Computed values

HSE06 predicts that CsPm3F10 (Fm-3m) (remark: 4f levels left out) has a calculated least direct gap of 9.13 eV. Measurements on TlAgS2 (phase not stated) find a band gap of 1.1 eV. HSE06 predicts that tetragonal thallium silver sulfide TlAgS2 (I-4m2) has a calculated least direct gap of 0.12 eV and a calculated band gap with spin-orbit coupling of 0.09 eV. GW (G₀W₀@r²SCAN) predicts that infinite-layer SrFeO2 has a calculated least direct gap of 1.29 eV, a calculated band gap with spin-orbit coupling of 0.97 eV, a quasiparticle weight at valence top of 0.64 and a quasiparticle weight at conduction bottom of 0.77. r²SCANh gives rhombohedral MgScHfTiO6 (R3) a calculated least direct gap of 2.02 eV, a density of 5.79 g/cm³ and an energy above competing phases of 37 meV/atom. HSE06 gives triclinic C16H48Si8 (P-1) a calculated least direct gap of 4.49 eV and a calculated band gap with spin-orbit coupling of 4.43 eV. As measured, RbPb2Cl5 (P21/c) has a band gap of 4.83 eV (monoclinic). r²SCAN, corrected for spin-orbit coupling predicts that monoclinic rubidium lead chloride RbPb2Cl5 (P2_1/c) has a calculated least direct gap of 3.55 eV. HSE06 predicts that monoclinic thallium vanadium bromide Tl4VBr7 (C2/m) has a calculated least direct gap of 1.61 eV and a calculated band gap with spin-orbit coupling of 1.60 eV. HSE06 gives triclinic Ba3Nb2O2(PO4)4 (P-1) a calculated least direct gap of 4.91 eV and a calculated band gap with spin-orbit coupling of 4.90 eV. HSE06 gives V(SH)S (P21/m) a calculated least direct gap of 1.68 eV. HSE06 predicts that C22H18N4O6 (P-1) has a calculated least direct gap of 3.13 eV and a calculated band gap with spin-orbit coupling of 2.87 eV. r²SCAN+U predicts that Pb2CoPuO6 (C2/m) has a calculated least direct gap of 1.03 eV and a calculated band gap with spin-orbit coupling of 0.98 eV. r²SCAN+rVV10 predicts that monoclinic Cs4Sb2Se5 (Cm) has a calculated least direct gap of 2.18 eV and a calculated band gap with spin-orbit coupling of 2.11 eV. HSE06 predicts that YAgCr2O8 (I-4m2) has a calculated least direct gap of 2.36 eV. HSE06 gives tetragonal francium sodium fluoride FrNaF2 (P4/nmm) a calculated least direct gap of 7.15 eV, a calculated band gap with spin-orbit coupling of 6.62 eV and a calculated least direct gap with spin-orbit coupling of 6.78 eV. HSE06 predicts that MgCoO2 (P21/m) has a calculated least direct gap of 4.04 eV. When TlBiS2 (R-3m) is measured, the band gap is 0.4 eV. HSE06 gives TlBiS2 (R-3m) a calculated least direct gap of 0.83 eV, a calculated band gap with spin-orbit coupling of 0.26 eV and a calculated least direct gap with spin-orbit coupling of 0.26 eV. HSE06 predicts that monoclinic TlGaO2(OH)2 (Cm) has a calculated least direct gap of 2.69 eV. r2SCAN predicts that Pb2CoPuO8 (P2/m) has a calculated least direct gap of 0.71 eV and a calculated band gap with spin-orbit coupling of 0.61 eV. HSE06 gives rhombohedral scandium rhodium chloride Sc7RhCl12 (R-3) a calculated least direct gap of 0.64 eV. HSE06 predicts that triclinic C14H14FNO2 (P-1) has a calculated least direct gap of 5.19 eV and a calculated band gap with spin-orbit coupling of 5.13 eV. HSE06 gives Cs2Ag2NpTe4 (C2/m) a calculated least direct gap of 0.91 eV. r²SCAN+U gives CaNiCoF6 (P42nm) a calculated least direct gap of 4.10 eV. HSE06 gives tetragonal lithium silver gallium telluride LiAgGa2Te4 (I-42m) a calculated least direct gap of 1.14 eV. HSE06 predicts that orthorhombic manganese indium bromide MnIn2Br4 (Fddd) has a calculated least direct gap of 3.39 eV. r2SCAN predicts that Mg2HfO4 (C2/m) has a calculated least direct gap of 4.42 eV and a calculated band gap with spin-orbit coupling of 4.42 eV. When Cs3Sb2Cl9 (orthorhombic beta phase, Pnma) is measured, the optical gap is 2.98 eV (UV-vis diffuse reflectance). G₀W₀@HSE06 gives α-Cs3Sb2Cl9 (P321) (on the r2SCAN+rVV10 structure) a calculated least direct gap of 4.19 eV. HSE06 gives orthorhombic rubidium protactinium vanadium oxide RbPaVO4 (Imma) a calculated least direct gap of 2.69 eV and a calculated band gap with spin-orbit coupling of 2.56 eV. HSE06 predicts that AgAlSnS4 (I-4) has a calculated least direct gap of 2.85 eV. HSE06 gives orthorhombic strontium indium selenide SrIn4Se7 (Pmn2_1) a calculated least direct gap of 2.13 eV and a calculated band gap with spin-orbit coupling of 2.07 eV. Experimentally, Hg3Se2Br2 (C2/m) has a band gap of 2.22 eV (direct). HSEsol gives Hg3Se2Br2 (C2/m) a calculated least direct gap of 2.44 eV. HSE06 gives NaH2PO2 (C2/m) a calculated least direct gap of 6.82 eV and a calculated band gap with spin-orbit coupling of 6.71 eV. HSE06 predicts that triclinic C6H7BrO4 (P-1) has a calculated least direct gap of 5.75 eV and a calculated band gap with spin-orbit coupling of 5.67 eV.